{"formula": "Mn4AlSnC2", "sg": "P-6m2", "xc": "r²SCAN", "log moment slope with log volume": 1.04, "hydrostatic bulk modulus [GPa]": 114}
{"formula": "BiInTa2O8", "sg": "P-1", "xc": "r²SCAN", "electron density of states mass [m_e]": 5.8, "effective density of conduction states at 300 K [per cm³]": 3.5e+20, "distance to the next conduction band [eV]": 0.05, "hole mass [m_e]": 6.1, "hole density of states mass [m_e]": 10, "effective density of valence states at 300 K [per cm³]": 7.9e+20}
{"formula": "In₄Al₂N₃Sb₃", "sg": "P3m1", "xc": "MACE-MPA-0 (machine-learned potential)", "elastic constant C44 [GPa]": 11.32, "Poisson's ratio (Hill average)": 0.397, "longitudinal speed of sound in a polycrystal [km/s]": 3.538, "transverse speed of sound in a polycrystal [km/s]": 1.464, "elastic Debye temperature [K]": 173.7}
{"formula": "magnesium rhodium iridium boride MgRhIr₂B", "sg": "P4/mmm", "xc": "r²SCAN", "interband ε2 (3 eV)": 16, "interband ε2 (5 eV)": 6.0}
{"formula": "MnSbSe₂I", "sg": "C2/m", "xc": "r²SCAN+rVV10", "elastic constant (C44) [GPa]": 22.0, "elastic constant (C55) [GPa]": 22.1, "elastic constant (C66) [GPa]": 31.9, "elastic constant (C15) [GPa]": 5.3, "elastic constant (C25) [GPa]": 5.1, "elastic constant (C35) [GPa]": -3.4}
{"formula": "Fe-Pd-Pt compound FePd₂Pt₈", "sg": "C2/m", "xc": "r²SCAN", "resistivity times mean free path along worst axis [×10⁻¹⁶ Ω m²]": 11.4, "spin polarisation of current [%]": 17}
{"formula": "Sr-Ag-In compound Sr₃Ag₂In₄", "sg": "C2/m", "xc": "r²SCAN", "electron phonon coupling lambda": 0.34, "three lowest branches share of lambda [%]": 21, "superconducting temperature [K]": 0.00, "superconducting temperature anisotropic [K]": 0.00, "Sommerfeld coefficient with phonon enhancement [mJ/(K² mol of formula units)]": 13, "states of both spins at Fermi level [per eV per atom]": 0.44}
{"formula": "ZrN (100)/LaRh (010)", "xc": "r²SCAN+rVV10", "work of separation [J/m²]": 1.23, "shortest distance across [Å]": 2.93, "contact potential [eV]": -0.763}
{"formula": "KAu2PO4", "sg": "I-42m", "xc": "GGA-PBEsol", "density of states within about 0.2 eV of the Fermi level [states/eV per atom]": 0.108}
{"formula": "NaAgHgSiSeTe3", "sg": "P1", "xc": "r²SCAN", "remark": "doubtful", "mean electronic relative permittivity": 8.302, "long-wavelength refractive index (mean over directions)": 2.881}
{"formula": "strontium bismuth oxide Sr₃BiO₆", "sg": "R-3", "xc": "r²SCAN", "states at Fermi level with spin-orbit coupling [per eV per atom]": 0.70}
{"formula": "magnesium palladium silicide MgPd₅Si₂", "sg": "Immm", "xc": "r²SCAN", "states at the Fermi level per eV per atom of its element (Pd 4d)": 0.20, "states at the Fermi level per eV per atom of its element (Si 3p)": 0.41}
{"formula": "Heusler Ni₂FeAl", "xc": "r²SCAN", "shear modulus [GPa]": 43}
{"formula": "Sr-Ag-Sn compound Sr₂AgSn", "sg": "Fm-3m", "xc": "r²SCAN", "remark": "elastically unstable", "elastic constant (C11) [GPa]": 29.9, "elastic constant (C12) [GPa]": 38.2, "elastic constant (C44) [GPa]": 26.7}
{"formula": "Sc-Zr-In compound ScZr₂In₃", "sg": "Cmmm", "case": "biaxially strained by -1.2% in the (010) plane", "xc": "MACE-MPA-0 (machine-learned potential)", "energy relative to the unstrained cell [meV/atom]": 2.577, "mean in-plane stress, positive in tension [GPa]": -1.571}
{"formula": "corundum (Al₂O₃)", "case": "defect pair of a substitutional carbon impurity at the aluminum site and a substitutional chlorine impurity at the oxygen site", "xc": "HSE", "remark": "C_Al–Cl_O(-2) can rearrange into a lower defect; C_Al–Cl_O(-2) has rearranged away from the named sites; C_Al–Cl_O can rearrange into a lower defect", "metastable transition level above valence band (-1/-2) [eV]": 5.19, "metastable transition level below conduction band (-1/-2) [eV]": 2.91}
{"formula": "Y5Co2Si", "sg": "Fmmm", "case": "Zn substituting for Co (site 1 of 2), 1 in 8", "xc": "MACE-MPA-0 (machine-learned potential)", "remark": "doubtful: it relaxed to a cell whose proportions differ from the given one's by over 8%", "substitution energy [eV]": -0.09}
{"formula": "CsBaPSe₄", "sg": "P2₁/m", "xc": "r²SCAN+rVV10", "band centre from the valence band top (filled shells, Se 4p) [eV]": -1.83}
{"formula": "Ta-Nb compound Ta₂Nb₇", "sg": "C2/m", "case": "biaxially strained by -1% in the (100) plane", "xc": "vdW-DF3-opt2", "density of states within about 0.2 eV of the Fermi level [states/eV per atom]": 1.495}
{"formula": "rubidium calcium cadmium sulfide Rb₂CaCd₂S₄", "sg": "C2/m", "xc": "r²SCAN+rVV10", "field gradient Vzz (Rb) [×10²¹ V/m²]": -1.31, "field gradient's asymmetry (Rb)": 0.11, "quadrupole coupling size (Rb) [MHz]": 4.22, "highest NQR line (Rb) [MHz]": 2.12, "field gradient Vzz (Ca) [×10²¹ V/m²]": 4.01, "field gradient's asymmetry (Ca)": 0.25}
{"formula": "CaMnOSe", "sg": "Cmc2₁", "xc": "r²SCAN", "mean on site force constant (Ca) [N/m]": 97, "mean on site force constant (Mn) [N/m]": 142, "mean on site force constant (O) [N/m]": 158, "mean on site force constant (Se) [N/m]": 96}
{"formula": "Cr-Co-Ga compound Cr₃Co₂Ga₂", "sg": "R3m", "xc": "r²SCAN", "volume [Å³ per atom]": 12.4}
{"formula": "barium titanium oxide Ba₃Ti₃O₈", "sg": "P-1", "xc": "r²SCAN+U", "elastic constant (C45) [GPa]": 1.0, "elastic constant (C46) [GPa]": -1.3, "elastic constant (C56) [GPa]": -3.0}
{"formula": "MgZn2F6", "sg": "P-31m", "xc": "vdW-DF-cx", "lowest optical phonon at the zone centre (negative if imaginary) [cm⁻¹]": 77.84}
{"formula": "barium iridium indium nitride Ba₂IrInN", "sg": "P4/mmm", "xc": "r²SCAN+rVV10", "plasma frequency [eV]": 3.58, "rms Fermi velocity [×10⁵ m/s]": 5.28, "resistivity times mean free path [×10⁻¹⁶ Ω m²]": 22.1, "lowest plasma frequency [eV]": 3.29, "highest plasma frequency [eV]": 4.09, "resistivity times mean free path along best axis [×10⁻¹⁶ Ω m²]": 17.0}
{"formula": "PtPdCu2", "case": "(110) film, about 8 Å thick", "xc": "HSE", "density of states within about 0.2 eV of the Fermi level [states/eV per atom]": 0.606}
{"formula": "IrSbS", "sg": "P21/c", "xc": "r²SCAN", "distance to the next valence band [eV]": 0.47}
{"formula": "CsLaP4O12", "sg": "P21", "xc": "SCAN", "volume [Å³ per atom]": 16.3, "experiment": "volume 16.23 Å³/atom (293 K, diffraction)"}
{"formula": "rhenium nitride ReN₂", "sg": "P4/mbm", "xc": "r²SCAN", "bulk modulus [GPa]": 415}
{"formula": "yttrium iridium silicide YIr₅Si₂", "sg": "Immm", "xc": "r²SCAN", "colour CIELAB (L*)": 78, "colour CIELAB (a*)": 0.00, "colour CIELAB (b*)": 3, "colour CIELAB (C*)": 3}
{"formula": "Zn₃P₂ (101)/Bi₂Te₃ (0001)", "xc": "r²SCAN+rVV10", "work of separation [J/m²]": 0.43, "shortest distance across [Å]": 2.74}
{"formula": "Ag2CdGeTe4", "sg": "I-4", "xc": "r²SCAN+rVV10", "energy above hull [meV/atom]": 6, "cohesive energy [eV/atom]": 2.89, "density [g/cm³]": 5.97, "formation energy with spin-orbit coupling [eV/atom]": -0.166}